First-principles data

GGA-PBE run on Be3CO2N2 in P-4m2 finished: D_calc = 3.15 g cm⁻³, energy relative to competing phases = 140 meV atom⁻¹, E_coh = 5.93 eV/atom
LAK run on SnSi2O6 in C2 (remark: doubtful: it includes the strain energy of another functional's geometry) finished: formation energy per atom = -2.6 eV/atom
r²SCAN run on RbLiCrO4 in P31c finished: D_calc = 3.02 g cm⁻³, energy relative to competing phases = -11 meV atom⁻¹, E_coh = 4.61 eV/atom
optB86b-vdW run on NaGaP2S6 in P312 finished: D_calc = 2.67 g cm⁻³, energy relative to competing phases = 17 meV atom⁻¹
r²SCAN run on BeSiO3 in Ibca finished: D_calc = 2.64 g cm⁻³, E_coh = 6.37 eV/atom
PET-OMAD-S (machine-learned potential) run on zinc-blende boron phosphide, +1% [111] uniaxial strain finished: total energy per atom referenced to zero strain = 1.213 meV atom⁻¹, uniaxial stress (tension positive) = 3.419 GPa
GGA-PBEsol run on Ac2PdTl4In4 in P4/mmm finished: ωln = 6.5 meV, defect-free London length λL = 54 nm, coherence length ξ of the defect-free superconductor = 1272 nm, λ × mean-squared phonon energy = 34 meV²
PBE+D3(BJ) run on ordered In0.5Ga0.5S in P63mc (remark: doubtful) finished: static εr = 9
LDA run on BiSbSTe2 in R3m, sheet, 1 monolayer finished: cleaving energy = 0.3 J/m^2
r²SCAN run on urania (UO2) in Cmce finished: theoretical band gap = 0.2 eV; vs experiment: UO2 (Fm-3m): band gap = 2.3 eV
revPBE run on cubic aluminum arsenide, under 2 GPa pressure finished: hole eff. mass (directional harmonic avg.) = 0.251 m0
GGA-PBEsol run on hexagonal gallium(III) nitride, -3% [0001] uniaxial strain (remark: doubtful) finished: uniaxial stress (tension positive) = -10.57 GPa
r²SCAN run on Rb4Ti4Si3O16 in P-43m finished: D_calc = 3.24 g cm⁻³, E_coh = 5.94 eV/atom
GGA-PBEsol run on Sc2InYN4 in Cmmm finished: V/N = 12 Å3/atom
an optimally tuned hybrid (PBE-based) run on β-bismuth monoiodide in C2/m finished: tuned short-range Fock exchange fraction α = 21.8 %, spatial spread of the Wannier orbital on which the hybrid functional is tuned = 5.54 Å²
r²SCAN run on BiCuSe2 in R-3m (remark: without LO-TO splitting) finished: highest phonon wavenumber at q = 0 (without LO–TO splitting) = 165 1/cm
r2SCAN+rVV10 run on hexagonal gallium(II) telluride finished: effective hole mass mh* along the direction of largest mass = 0.95 m0, separation ΔE between the top valence band and the next lower band at the hole band edge = 1.01 eV, minimum interband spacing to the next-higher band over near-edge electron states = 0.60 eV, smallest separation ΔE_min to the next band for near-edge hole states = 0.91 eV, heavier-carrier mean m* = 0.30 m0; vs experiment: GaTe (monoclinic, C2/m): hole mass = 1.34 m_e
r2SCAN+D4 run on AsO2Cl3 in P21 finished: formation energy per atom = -0.6 eV/atom
GGA-PBEsol run on rutile stannic oxide in P42/mnm finished: K0 = 190 GPa; vs experiment: bulk modulus = 200 GPa (cassiterite, isothermal)
r2SCAN fit to orders, Monte Carlo run on vanadium monoxide (VO) in Pmmn finished: Néel temperature from energy mapping = 1226 K
PBEsol+DMFT at 600 K with a fixed double counting run on V3Ni4Sb4 in P-43m, double counting: fixed, kelvin: 600 finished: magnetic-ion contribution to the states at the poorer edge of the DMFT gap (0 if there is no gap or a wide band sets it) = 0.0 %
r2SCAN+rVV10 run on Ra2BaPtPo2 in P-3m1 finished: D_calc = 7.80 g cm⁻³, energy relative to competing phases = 88 meV atom⁻¹, E_coh = 4.13 eV/atom
r2SCAN+rVV10 run on PbYCl5 in P212121 finished: D_calc = 4.16 g cm⁻³, E_coh = 4.16 eV/atom
r2SCAN+rVV10 run on LiHg2In2 in I4/mmm finished: V/N = 22 Å3/atom
GGA-PBEsol run on Th2Sb2AsS in P4mm finished: ρel-ph (T = 300 K, lowest-resistivity direction) = 8.02 μΩ cm, ratio of the resistivity along the least conductive direction to that along the most conductive = 131.61, phonon-limited electrical resistivity at 77 K from the Ziman formula = 2.07 μΩ cm, phonon-limited temperature coefficient of resistivity α (300 K) = 0.35 % per K, Drude relaxation time at 300 K = 17.1 fs, plasma frequency (PBEsol) = 4.89 eV
r²SCAN run on Zr2Cu5 in R-3m finished: formation energy per atom = -0.1 eV/atom
HSE run on thoria (ThO2) in Pnma finished: theoretical band gap = 5.1 eV; vs experiment: ThO2 (fluorite, Fm-3m): band gap = 6.0 eV
GGA-PBEsol run on ordered PtGe0.5Si0.5 in P4mm finished: transverse sound velocity vt of the polycrystalline aggregate = 2.263 km s⁻¹, elastic Debye temperature θD = 306.1 K
PW91 run on RuO2 in P42/mnm, +3% biaxial strain in the (001) plane, other dimensions held finished: DOS within ~0.2 eV of EF = 0.641 states/eV per atom
GGA-PBEsol run on CuAu-type NaBi (remark: without LO-TO splitting) finished: highest phonon wavenumber at q = 0 (without LO–TO splitting) = 161 1/cm
GGA-PBEsol run on CaB2SnO6 in R-3 finished: V/N = 11 Å3/atom; vs experiment: volume = 10.96 Å³/atom (diffraction)
optB86b-vdW run on ZrNBr in Pmmn finished: D_calc = 4.75 g cm⁻³, energy relative to competing phases = 48 meV atom⁻¹